Calculated properties

Na2CoSe2 in No. 72 by r2SCAN meta-GGA → maximum integrated spin magnetization within an atomic sphere 2.23 μB
AgAuIn4 in No. 123 by GGA-PBEsol → lowest zone-center optical phonon frequency (negative if imaginary) 54.04 cm-1, ab-plane electron-phonon resistivity at 300 K 8.221 μΩ-cm, phonon-limited electrical resistivity ρ_c at 300 K 8.520 μΩ-cm, electron-phonon coupling constant λ 0.412, electron mean free path at 300 K 14.09 nm
amorphous Hf67Si25La8 oxide by r2SCAN with HSE06's shift (remark: a learned potential made the glass) → theoretical Tauc-plot optical bandgap 5.829 eV, n(633 nm) 1.941
Ba2Au6ZnAl in R-3m by r2SCAN meta-GGA → σ_abs/V for a small spherical nanoparticle in water at λ = 400–700 nm 25 μm²/μm³, σ_abs/V for a small spherical nanoparticle in water at λ = 700–1350 nm 5.7 μm²/μm³
amorphous Ta2O5, Ta-site Re (Re(Ta)) by HSE06 hybrid DFT (remark: this method failed its lab check; a learned potential made the glass) → std. dev. of the +2/+1 charge transition level (above VBM, over sites) 0.18 eV, std. dev. of the +1/0 charge transition level (above VBM, over sites) 0.24 eV, std. dev. of the 0/-1 charge transition level (above VBM, over sites) 0.24 eV, std. dev. of the -1/-2 charge transition level (above VBM, over sites) 0.51 eV, std. dev. of the +2/0 charge transition level (above VBM, over sites) 0.08 eV
Dy2O3 in No. 164 by HSE06 hybrid DFT (remark: 4f levels left out) → theoretical VBM–CBM gap 5.75 eV [experiment: Dy2O3 (Ia-3): band gap 4.8 eV]
BaMgO2 in No. 129, Mg-site Al (Al(Mg)) by r2SCAN with HSE06 band edges → donor level (+/0) above E_v 4.17 eV, donor level (+/0) below E_c 0.02 eV
Ge4SnC3 in No. 156 by HSE06 hybrid DFT → theoretical VBM–CBM gap 0.00 eV
monoclinic ZrO2 in No. 14 by r2SCAN meta-GGA → conduction-band Fröhlich electron–phonon coupling constant 3.00, polaron binding energy E_pol (electron) 261 meV, electron polaron mass 4.9 m₀
Sc4Ir3In in P4/mmm by r2SCAN meta-GGA → color coordinate L* 69, a* 11, colour coordinate b* 7, CIELAB chroma 13
KFePdO4 in No. 10 by r2SCAN+U → bulk/shear modulus ratio 1.91, P-wave velocity V_P 5.56 km s⁻¹, speed of sound (transverse waves) 3.09 km s⁻¹, average sound velocity 3.44 km s⁻¹, Debye temperature θ_D 422 K, amorphous limit of the lattice thermal conductivity 1.1 W m-1 K-1
BiSeBr in No. 186, (0001) plane strained biaxially by +2.25% by vdW-DF3-opt1 (remark: without LO-TO splitting) → highest Γ-point phonon frequency 178 cm-1 [experiment: BiSeBr (Pnma): highest zone-centre phonon 180 cm⁻¹ (film, Raman)]
KLa5V2O13 in C2/m by r2SCAN meta-GGA → volume per atom 15.8 Å³ per atom
Hf5CuGe3 in No. 193, O in an interstitial position (O(i)) by r2SCAN meta-GGA → O–host binding energy for a single guest atom 2.55 eV, lattice volume expansion due to a single oxygen interstitial 12.4 Å3, net cell magnetic moment change ΔM for one added O atom 0.00 μB
LaNiZnSi in No. 160 by r2SCAN meta-GGA → volume per atom 18.9 Å³ per atom
ScPdGe in No. 189 by r2SCAN, from the optical spectrum → ω_p,intra 3.71 eV
TiRhAs in No. 216, for T = 600 K by r2SCAN meta-GGA → lattice contribution to the thermal conductivity 15 W m-1 K-1, lattice thermal conductivity κ_l in the absence of isotopic disorder 15 W m-1 K-1, lattice thermal conductivity at a grain size of 100 nm 9.4 W m-1 K-1, phonon thermal diffusivity D_ph 6.1 mm²/s, volumetric heat capacity at constant volume 2.42 MJ/(m³ K), specific-heat-weighted anharmonic phonon linewidth in percent of frequency 0.62
KCaSmBr6 in No. 163 by r2SCAN+rVV10 shifted to the HSE06 gap → static refractive index n(0) 1.75, high-frequency dielectric constant 3.05, refractive index n (λ = 589 nm) 1.78, long-wavelength birefringence 0.013, optical birefringence at 589 nm 0.013, Abbe's number 31
CoPt2Zn8 in No. 71 by r2SCAN meta-GGA → Co spin moment magnitude (with SOC) 1.44 μB
PuPO in No. 63 by r2SCAN meta-GGA → saturation magnetisation μ_0M_s 1.11 T, P(E_F) 83 %
LaPdCuGa in No. 160 by AM05 (remark: doubtful: it includes the strain energy of another functional's geometry) → enthalpy of formation -0.53 eV/atom
Co3MnN4 in No. 121 by r2SCAN meta-GGA → second-order elastic constant C11 209 GPa, second-order elastic constant C12 132 GPa, second-order elastic constant C13 124 GPa, second-order elastic constant C33 233 GPa, second-order elastic constant C44 81.2 GPa, second-order elastic constant C66 83.9 GPa
Cd2Ge2As3P in C2 by QSGW with the vertex → bandgap E_g (QSGW + vertex) 0.80 eV, minimum vertical gap E_g,dir at the vertex-corrected QSGW level 0.80 eV
Ti2PdAgAl2 in P-6m2 by SCAN+rVV10 → density of electronic states g(E) within roughly 0.2 eV on either side of the Fermi level 0.774 states/eV per atom
Ba2AgIn3Al4 in No. 115 by r2SCAN meta-GGA → ρ_calc 5.37 g/cm^3
TaMnFe2C in P4/mmm by r2SCAN meta-GGA → average interband contribution to Im(ε) in the 800–2500 nm range 30
Cs3Rh2F9 in No. 194 by r2SCAN meta-GGA → rms thermal displacement of Cs atoms parallel to c at 298 K 0.179 Å, √⟨u_⊥c²⟩ of Cs at 298 K 0.158 Å, rms thermal displacement of Rh atoms parallel to c at 298 K 0.144 Å, √⟨u_⊥c²⟩ of Rh at 298 K 0.131 Å, rms thermal displacement of F atoms parallel to c at 298 K 0.172 Å, √⟨u_⊥c²⟩ of F at 298 K 0.164 Å
(010)-oriented Si3Ge2Sn surface in No. 8, 4.0 Å film with H-terminated surfaces by DFT-LDA → theoretical smallest valence-to-conduction band gap at the same k-point 1.960 eV
Ga2AlBP4 in No. 160 by GGA-PBEsol → volume per atom 18.0 Å³ per atom
(101)-oriented Ti2Al5Ge surface in No. 65 by GGA-PBEsol → work function φ 4.25 eV
Eu3In2P4 in Pnnm by AM05 → site-resolved spin magnetic moment of Eu 6.69 μB
wurtzite ZnO in No. 186, F-Mg pair (F(O)–Mg(Zn)) by HSE06 hybrid DFT → pair binding energy (p-type limit, E_F = E_v, energy released on pairing) 0.06 eV, pair binding energy (E_F = E_v + E_g/2, energy released on pairing) 0.06 eV, pair binding energy (n-type limit, E_F = E_c, energy released on pairing) 0.06 eV, pair binding energy (neutral defects, energy released on pairing) 0.06 eV